First-principles data

Task: estimate the HSE06 result for tetragonal Li3TaO4 [I4/mmm].
Answer: calculated least direct gap 3.22 eV, calculated band gap with spin-orbit coupling 3.07 eV and calculated least direct gap with spin-orbit coupling 3.19 eV
As measured, Li3TaO4 (alloy, Fm-3m) has a smallest direct gap of 4.95 eV (diffuse reflectance) and a band gap of 4.65 eV.